Simulation summary

NiAuAgSn2 [P3m1]
functional: PET-OMat-S (machine-learned potential)
shear modulus (Hill average): 6.23 GPa
Young's modulus (Hill average): 18.25 GPa
elastic constant C11: 93.95 GPa
elastic constant C12: 91.96 GPa
elastic constant C13: 69.33 GPa
elastic constant C33: 108.3 GPa

diplatinum silicide contact to silicon (001), with Mo segregation
functional: r2SCAN with HSE06 band edges
remark: this method failed a lab check: a barrier's change on adding atoms
electron barrier: 0.538 eV
hole barrier: 0.581 eV

strontium platinum arsenide Sr2Pt4As3 [I-4m2, #119]
functional: r²SCAN
nearest neighbours (Pt–As): 2.42 Å
nearest neighbours (Sr–As): 3.25 Å

SrLaZr2O6 [I-42m]
functional: PBEsol
lowest optical phonon at the zone centre (negative if imaginary): -103.3 cm⁻¹

CaCo2As2 [I4/mmm]
functional: r2SCAN+SOC
orbital moments (spins along c, Co): 0.032 μB

Ti2Mn2FeAl [Cmcm], (001) surface
functional: r²SCAN
work function: 3.88 eV

Sn3S3Se2Te [P3m1, #156]
functional: LDA
density of states within about 0.2 eV of the Fermi level: 0.167 states/eV per atom

hexagonal perovskite Ba5Ta4O15
functional: r²SCAN
band gap's slope at 300 K: -0.54 meV/K
band gap's zero point shift: -477 meV
band gap's shift at 300 K: -557 meV
band gap's change from 0 to 300 K: -80 meV
mean electronic permittivity: 4.40

Ta2NbW3Mo6 [Immm]
functional: r²SCAN
states at Fermi level with spin-orbit coupling: 0.46 per eV per atom

titanium ruthenium germanide TiRuGe [Ima2, #46]
functional: r2SCAN+SOC
remark: The undoped crystal's own electrons and holes change the coefficient by 10 μV/K or more up to 10²¹ per cm³ at 300 K, up to 10²¹ at 600 K and up to 10²¹ at 900 K, and the second set's often at heavier doping and lower temperature too. Those values, of which some even have their sign reversed, hang on the overlap, and on giving electrons and holes the same relaxation time. HSE06 gives these bands no gap
undoped Seebeck coefficient (c, 300 K): 24 μV/K
undoped Seebeck coefficient (c, 600 K): 29 μV/K
undoped Seebeck coefficient (c, 900 K): 23 μV/K

intermetallic La2Cu5Al12 [R-3m, #166]
functional: r²SCAN
unscreened plasma energy of free electrons: 3.77 eV
least unscreened plasma energy over polarisations: 3.45 eV
lowest plasmon: 14.65 eV
plasmonic quality −ε1/ε2 at 633 nm: 0.59
sunlight absorbed by an opaque piece: 29 %
daylight through a 10 nm film: 16 %

Ca2Pt4GeAs3 [P-4m2, #115]
functional: r²SCAN
reflectance (450 nm): 39 %
reflectance (550 nm): 44 %
reflectance (633 nm): 57 %
reflectance (650 nm): 58 %

intermetallic ScTiZnAl [I-4m2, #119]
functional: r²SCAN
resistivity times mean free path along worst axis: 48.4 ×10⁻¹⁶ Ω m²

P3_121 tellurium (10-10) on top of Fm-3m lead sulfide (100)
functional: r2SCAN+rVV10 with HSE06 band edges
valence offset (film less substrate): -0.0955 eV
conduction offset (film less substrate): -0.127 eV

wolframite-type scandium niobate [P2/c, #13]
functional: AM05
theoretical smallest direct gap: 3.371 eV
measured: band gap 4.8 eV (monoclinic wolframite-type, powder, UV-vis diffuse reflectance)

Ni8SiAs2 [C2/m, #12]
functional: r²SCAN
elastic constant (C46): 9.7 GPa

ordered Cd0.25Zn0.75S [P-43m, #215]
functional: r²SCAN
mean linear thermal expansion (1000 K): 7.9 ppm/K
mean linear thermal expansion (1300 K): 8.0 ppm/K

amorphous Hf65Al35 oxide
functional: r2SCAN+rVV10
remark: a learned potential made the glass; this method failed its lab check; its conductivities tend to be low
Allen-Feldman thermal conductivity at 300 K: 0.825 W/(m K)
thermal diffusivity at 300 K: 0.327 mm²/s

intermetallic NiRh2Pt [P4/mmm, #123]
functional: r²SCAN
reflectance (450 nm): 73 %
reflectance (550 nm): 76 %
reflectance (633 nm): 78 %
reflectance (650 nm): 78 %

Ca2ZnMoO6 [P21/c], at 600 K
functional: r²SCAN
frequency below which heat is carried in 100 nm grains (50%): 82 cm-1
frequency below which heat is carried in 100 nm grains (90%): 316 cm-1

Cs2Rb3KTa2O8 [P1, #1]
functional: PBE0
theoretical least direct gap: 5.87 eV
density: 4.67 g/cm³
energy above competing phases: -3 meV/atom

intermetallic Ag2Zn3Al3 [R32, #155]
functional: r²SCAN
shear modulus: 52.7 GPa
Young's modulus: 133 GPa
Poisson ratio: 0.27
density: 6.47 g/cm³
hydrostatic bulk modulus: 94.6 GPa
universal anisotropy index: 0.20

Li4Ca3Si2N6 [C2/m, #12], electron transport
functional: HSE06+SOC
Seebeck coefficient at 600 K (doping 1e+18 per cm³): -578 μV/K
Seebeck coefficient at 600 K (doping 1e+19 per cm³): -380 μV/K
Seebeck coefficient at 600 K (doping 1e+20 per cm³): -190 μV/K
Seebeck coefficient at 600 K (doping 1e+21 per cm³): -52 μV/K

intermetallic Ti4Mo3(010) surface [Cm, #8], film 6.3 angstroms in thickness
functional: PBEsol
work function: 3.73 eV